cadmium bromide (CdBr) (space group C2/m)
functional: r2SCAN+rVV10 shifted to the HSE06 gap
refractive index at 589 nm nearly normal to the ab plane: 2.28
refractive index n_b at 589 nm: 2.34
principal refractive index at 589 nm (7° from a): 2.69

aluminum boride (AlB2) (space group P6/mmm)
functional: isotropic Eliashberg theory in r2SCAN
superconducting transition temperature from isotropic Eliashberg theory: 2.7 K

Ti-Ag-Zn-Sn compound TiAgZnSn (space group P4mm)
functional: LDA
computed band-gap energy: 0.00 eV

lanthanum tantalum nitride (La3Ta2N6), (101) surface slab, about 12 Å thick, with chromium in place of the outermost tantalum
functional: r2SCAN
net magnetization: 0.14 μB per atom

Ni-Cu compound Ni2Cu7 (space group P-31m)
functional: r2SCAN
spontaneous magnetization: 0.022 T
spin polarization at the Fermi level: -14 %

AgInTeS4 (space group Imma)
functional: HSE06+SOC
Seebeck coefficient S (undoped, DOS scattering, 600 K): -949 uV/K
Seebeck coefficient S (undoped, DOS scattering, 900 K): -630 uV/K

potassium mercury selenide (K2HgSe2) (space group I4/mmm)
functional: r2SCAN
softest optical mode frequency at q = 0 (negative if unstable): 10.71 cm⁻¹

SrTiTeO6 (space group P-31c)
functional: r2SCAN
density of states effective mass for electrons: 2.2 m_e
conduction-band effective DOS at 300 K: 8.3e+19 cm⁻³
spacing of the two lowest CBs: 0.00 eV
hole mass: 5.5 m_e
density of states effective mass of holes: 8.8 m_e
hole effective density of states (Nv) at 300 K: 6.5e+20 cm⁻³

cesium lithium fluoride (CsLi2F3) (space group Immm)
functional: HSE06
softest optical mode frequency at q = 0 (negative if unstable): 80.62 cm⁻¹

K3NpO4(OH)2·2H2O (space group P21/c)
functional: r2SCAN
electronic part of the relative permittivity (ε_el): 2.68
ionic dielectric constant: 3.77
index of refraction (n): 1.64
Δn: 0.050
optical reflectivity at photon energies below E_g: 0.059
electronic polarizability: 18.8 Å³ per formula unit

rubidium plutonium iodide (RbPu3I8) (space group R-3m)
functional: r2SCAN+rVV10
computed band-gap energy: 0.00 eV

hcp Hf (space group P63/mmc)
functional: r2SCAN
isotropic shear modulus: 62.2 GPa
effective isotropic Young modulus Y: 158 GPa
Poisson's ratio (polycrystalline average): 0.267
C11: 196 GPa
C12: 74.8 GPa
C13: 67.5 GPa
lab value: shear modulus = 54.7 GPa (298 K, ultrasonic interferometry), Young's modulus = 138 GPa (hcp), Poisson's ratio = 0.26 (hcp, 298 K), C11 = 190.1 GPa (single crystal), C12 = 77.2 GPa (single crystal, 300 K), C13 = 66.1 GPa (hcp, single crystal, 298 K, contains 4.1 mass% Zr)